{"compound": "PuKCsBr6", "space_group": "P-31c, No. 163", "method": "r2SCAN+rVV10", "V/N [Å^3/atom]": 42.4}
{"compound": "Tl4Y3UTe8", "space_group": "R-3m", "method": "r2SCAN+rVV10", "V/N [Å^3/atom]": 34.6}
{"compound": "LaNbO6Te", "space_group": "P-1, No. 2", "method": "r²SCAN", "V/N [Å^3/atom]": 14.6, "experimental value": "volume = 14.45 Å³/atom (diffraction)"}
{"compound": "ZnAg4Mg3", "space_group": "I4/mmm, No. 139", "method": "r²SCAN", "V/N [Å^3/atom]": 17.3}